Simulation summary

r2SCAN+rVV10 gives Ba3FeS5 (Pnma) a density of states at the Fermi level of 0.24 per eV per atom. r2SCAN+U gives Co6O11Sr (P63/mmc, #194) a phonon cutoff frequency of 787 cm⁻¹, a phonon band centre of 426 cm⁻¹, an equivalent Debye temperature for the first phonon frequency moment of 817 K, a maximum phonon gap of 43 cm⁻¹, a phonon zero-point energy E_ZP of 79.2 meV atom⁻¹ and a specific heat c_v at 298 K of 0.508 J/(g K). r²SCAN gives Fe4Ge3Hf2Nb2Si4 (I4/mmm, #139) an incompressibility of 170 GPa. PBEsol predicts that BaCuO2SeSr (I4/mmm, #139) (remark: without LO-TO splitting) has an ω_max(Γ) of 489 cm⁻¹. r2SCAN+U gives NiO10Te2V2 (P-1, #2) a Δa/a (%) per 1% ΔV/V of 0.34, a percent change in lattice parameter b per 1% change in volume of 0.21 and a percentage change in lattice constant c for a volume change of 1% of 0.40. r2SCAN+rVV10 with HSE06 band edges gives Fm-3m Pt(111) on Pnnm In4Se3(010) (remark: this method failed a lab check: a barrier's change between two metals on one substrate) an n-type barrier height of 0.18 eV and a p-type barrier height of 0.44 eV. PBEsol predicts that CaSnZn (F-43m, #216) has an electron-phonon resistivity at 300 K of 29 micro-ohm cm. r²SCAN predicts that K2ZnSi2O6 (C2221) has a conduction-band Fröhlich electron–phonon coupling constant of 3.40, an electron polaron binding energy of 155 meV, an electron-polaron mass m_pol of 0.97 m_e and an effective LO phonon energy ħω_LO of 44 meV. r2SCAN + SOC predicts that Ag2BaS2Se2Sn (C2, #5) (remark: The undoped crystal's own electrons and holes change the coefficient by 10 μV/K or more up to 10¹⁸ per cm³ at 900 K, and the second set's often at heavier doping and lower temperature too. Those values hang on the gap, and on giving electrons and holes the same relaxation time. r2SCAN usually makes a gap too narrow. HSE06 gives these bands a gap of 1.14 eV) has a σ_3/τ (undoped, 300 K) of 3.4e-06 ×10¹⁸ per Ω m s, a σ_3/τ (undoped, 600 K) of 0.0038 ×10¹⁸ per Ω m s and a σ_3/τ (undoped, 900 K) of 0.050 ×10¹⁸ per Ω m s. r²SCAN gives Ag4SSe (Imma, #74) an average volume per atom of 21 Å^3/atom. r²SCAN gives Cu6YZr2 (P6/mmm, #191) a formation enthalpy of -0.1 eV atom⁻¹. r²SCAN predicts that Cu2P (Fm-3m, #225) has a wavelength of the dip in reflectivity of 530 nm and a reflectance at the local minimum of the reflection spectrum of 2 %. HSE06 + SOC predicts that Mo3Te2S4 (P3m1) has a Seebeck coefficient S_a of the undoped material at room temperature of 4 uV/K, a Seebeck coefficient S_a of the undoped material at 600 K of -2 uV/K and a Seebeck coefficient S_a of the undoped material at 900 K of -10 uV/K. r²SCAN gives a (111)-oriented surface of fcc nickel (terminated by Ni over Ni) an atom-projected moment m of the Ni atoms closest to the surface of 0.86 μB. HLE17 predicts that cubic CsFeO2 (remark: not the ground state) has a largest atomic spin magnetic moment of 3.962 μB. Experimentally, CsFeO2 (Pbca) has an ordered moment of 3.9 μB (for Fe, neutron powder diffraction). PET-MAD-S 1.6 (machine-learned potential) predicts that AgCdCuGeSe2Te2 (P1, #1) has an average volume per atom of 27 Å^3/atom.